When As1 Ga1 is calculated with DFT (PBEsol), the directionally averaged lattice thermal conductivity κL at 300 K is 36.70 W/mK and the mean phonon thermal conductivity κph at 300 K, excluding phonon-isotope scattering is 37.45 W/mK. Experiment gives it a thermal conductivity of 0.46 W/(cm K), or 46 W/(m K) (high resistivity).
When AlB2-type YB2 (-1% uniaxial strain parallel to [11-20]) is calculated with MACE-MPA-0 (machine-learned potential), the lowest zone-center optical phonon frequency (negative if imaginary) is 326.1 cm-1.
When As1 Cs1 F4 in P2_1 is calculated with G0W0 with spin-orbit coupling, the calculated E_gap is 8.0 eV.
When C15 ScAl2 in Fd-3m is calculated with DFT (r2SCAN), the density is 3.05 g/cm3, the E_compound − E_competing phases is -50 meV per atom, the cohesive energy (E_coh) is 4.27 eV atom⁻¹ and the density of states at the Fermi energy is 0.57 per eV per atom. Experiment gives it a density of 3.017 g/cm³ (X-ray density).
When Nb1 O5 P1 in P4_2/mbc is calculated with DFT (r2SCAN), the static dielectric constant is 8.
We ran time-dependent LDA on Ru2Ir7C in P-6m2 and found that its main EELS peak energy (TDDFT) is 33.0 eV.
When Mg1 Mo1 O4 in P3_121 is calculated with r2SCAN+U, the atomic volume is 20 Å3/atom. Experiment gives Mg1 Mo1 O4 (C2/m) a volume of 13.23 Å³/atom (293 K, diffraction).
We ran hybrid DFT (HSE06) on TcAsP3 in P-1 and found that its calculated direct band gap is 1.27 eV.
When Mo5 Ni3 P4 in Pm is calculated with DFT (r2SCAN), the atomic volume is 13 Å3/atom.
When F9 K2 Ni3 in Cmmm is calculated with r2SCAN+U, the maximum local magnetic moment is 1.61 Bohr magnetons, the Js is 0.32 T, the absolute spin polarisation at the Fermi level is 100 % and the E(lowest non-FM order) − E(FM) is 15 meV per magnetic atom.
We ran PBE+D3(BJ) on an atomically thin sheet of In2 Se1 Te1 in R3m (thickness 1 layer) and found that its cleaving energy is 0.3 J m⁻².
We ran DFT (r2SCAN) on Ge1 Rh1 V1 in Pnma and found that its density is 8.59 g/cm3, its E_compound − E_competing phases is -25 meV per atom, its cohesive energy (E_coh) is 5.19 eV atom⁻¹ and its density of states at the Fermi energy is 0.77 per eV per atom.
When Cd1 Ti1 in P4/nmm (under biaxial strain of +1% in the (001) plane) is calculated with DFT (r2SCAN), the atomic volume is 19 Å3/atom. In the lab, unstrained Cd1 Ti1 (P4/nmm) shows a volume of 18.88 Å³/atom (diffraction).
We ran r2SCAN+rVV10 on Ge1 S1 Se3 Sr3 in R3m and found that its density is 4.37 g/cm3, its E_compound − E_competing phases is 37 meV per atom and its cohesive energy (E_coh) is 4.49 eV atom⁻¹.
When zinc-blende BeSe in F-43m (+2.4% uniaxial strain along [110], other dimensions held) is calculated with B3LYP, the calculated E_gap is 4.0 eV. In the lab, unstrained BeSe (F-43m) shows a band gap of 4.0 eV.
We ran PET-MAD-S 1.6 (machine-learned potential) on Nb2W2CN in P4mm and found that its lowest zone-center optical phonon frequency (negative if imaginary) is 112.0 cm-1.
When Mg4 Ni3 O8 in I4/mmm (transition: Néel) is calculated with r2SCAN+U fit to orders, Monte Carlo, the T_N from exchange constants fitted to spin-configuration energies is 319 K.
When F6 K2 Mg1 Mn1 in P4/mmm is calculated with r2SCAN+U, the maximum local magnetic moment is 4.19 Bohr magnetons, the Js is 0.00 T and the E(lowest non-FM order) − E(FM) is -13 meV per magnetic atom.
When rock-salt NbC in Fm-3m (+1.6% biaxial strain in the (001) plane, other dimensions held) is calculated with DFT (r2SCAN), the calculated E_gap is 0.0 eV. In the lab, unstrained NbC (NaCl type, Fm-3m) shows a band gap of 0 eV (a metal, no gap).
We ran revPBE on δ′-Ti2N in I41/amd and found that its calculated E_gap is 0.0 eV.
We ran DFT (r2SCAN) on I2 Li1 Na1 in Pmn2_1 and found that its static dielectric constant is 6.
We ran DFT (r2SCAN) on TaWMo2 in Fm-3m and found that its ħω_p (directional average) is 7.427 eV, its directionally averaged resistivity–mean free path product is 7.871 10⁻¹⁶ Ω m², its νH is 0.306, its longitudinal wave speed cL in a polycrystal is 5.486 km s⁻¹, its polycrystalline shear wave velocity is 2.903 km s⁻¹ and its elastic-constant Debye temperature TD is 382.1 K.
We ran SevenNet-0 (machine-learned potential) on a (010) slab of Ag2 Cu1 Sn1 in P2_1/m (6.9 Å thin film) and found that its surface energy is 0.7 J m⁻².
When Hg1 Na2 Sr2 in I4/mmm is calculated with DFT (PBEsol), the heat of formation is -0.2 eV atom⁻¹.